Simulation summary

monoclinic AgCuGeSe3 (Cc, monoclinic), H in an interstitial position (H(i)), optimal growth conditions for forming the defect by r2SCAN with HSE06 band edges (remark: further charges may be stable) => formation energy with the Fermi level at midgap 1.14 eV
tetragonal SrNi2Si2 (101) surface (I4/mmm, tetragonal), film 3.7 angstroms in thickness by MACE-MPA-0 (machine-learned potential) => specific surface energy 1.13 J/m²
monoclinic K4B10O15(OH)4 (C2/c, monoclinic), Ba on the K site (BaK), Wyckoff position 8f (0.06, 0.13, 0.43), at the chemical potential limit most favorable to the defect by r2SCAN with HSE06 band edges => formation energy with the Fermi level at midgap 0.67 eV
monoclinic CaLa5N6 (C2/m, monoclinic), neutral vacancy on the Ca sublattice (VCa), Ca-rich by r²SCAN => formation energy of the unrelaxed defect 6.62 eV, ΔM_net 3.8 μ_B
epsilon-Ti2N by r2SCAN+SOC => density of electronic states g(E) within roughly 0.4 eV on either side of the Fermi level 0.470 states/eV per atom
Tl3OCl (P63/mmc) by r2SCAN with spin–orbit coupling => spin-orbit-induced spin splitting in the valence band 0.00 meV, valence-band spin-splitting constant 0.00 eV Å, magnitude of the conduction-band spin splitting 0.00 meV, k-linear conduction-band spin-splitting coefficient 0.00 eV Å
tetragonal PbBi2O6 (P4_2/mnm, tetragonal) by r²SCAN => mean atoms-in-molecules (AIM) charge on Pb 2.12 e, mean atoms-in-molecules (AIM) charge on Bi 2.29 e, mean atoms-in-molecules (AIM) charge on O -1.12 e
rhombohedral AgNO3 (R-3c, rhombohedral) by r2SCAN with spin–orbit coupling => spin-orbit-induced spin splitting in the valence band 0.00 meV, valence-band spin-splitting constant 0.00 eV Å, magnitude of the conduction-band spin splitting 0.00 meV, k-linear conduction-band spin-splitting coefficient 0.00 eV Å
monoclinic Tl2BaThI8 (P2/m, monoclinic) by r2SCAN+rVV10 => cell volume per atom 49.0 A^3/atom
monoclinic Zn2Ti3O8 (C2/m, monoclinic), electrons in the conduction band by HSE06 with spin–orbit coupling => Seebeck coefficient α for a doping density of 1e+18/cm³ at room temperature -558 μV/K, Seebeck coefficient α for a doping density of 1e+19/cm³ at room temperature -362 μV/K, Seebeck coefficient α for a doping density of 1e+20/cm³ at room temperature -178 μV/K, Seebeck coefficient α for a doping density of 1e+21/cm³ at room temperature -60 μV/K
tetragonal Sr2Ni4CuSb3 (P-4m2, tetragonal) by r²SCAN => formation energy from the elements -0.49 eV atom⁻¹
orthorhombic Sc2Ir5Si3 (Cmc2_1, orthorhombic) by r²SCAN => formation energy from the elements -0.97 eV atom⁻¹
Ba2ThS6 (P42/nmc) by HSE06 => computed direct gap E_g,dir 2.397 eV; vs lab value: band gap = 2.46 eV (optical measurement)
monoclinic Au2Ga2GeO6 (C2/m, monoclinic), at 9 gigapascals by PET-OMat-S (machine-learned potential) => softest optical mode frequency at q = 0 (negative if unstable) 95.64 cm^-1
rhombohedral Mo2Sb2O11 (R-3m, rhombohedral) by r2SCAN+rVV10 => energy above hull (E_hull) 69 meV per atom, cohesive energy (E_coh) 5.01 eV atom⁻¹, density 4.52 g/cm³, formation enthalpy with spin-orbit coupling -1.738 eV atom⁻¹
tetragonal ZnBeGe2N4 (I-4, tetragonal), Be antisite on the Ge site (BeGe), 2b (0, 0, 0.5) by r2SCAN with HSE06 band edges => ZPL of the conduction-band-to-defect transition (initial charge state -1) 2.18 eV, structural relaxation energy after a defect of charge -1 captures an electron 0.46 eV, mean energy of the phonons coupled to electron capture by a center of charge -1 79 meV, lower limit of the Huang-Rhys parameter for electron capture at q = -1 5.8, emission peak energy for radiative electron capture in charge state -1 1.73 eV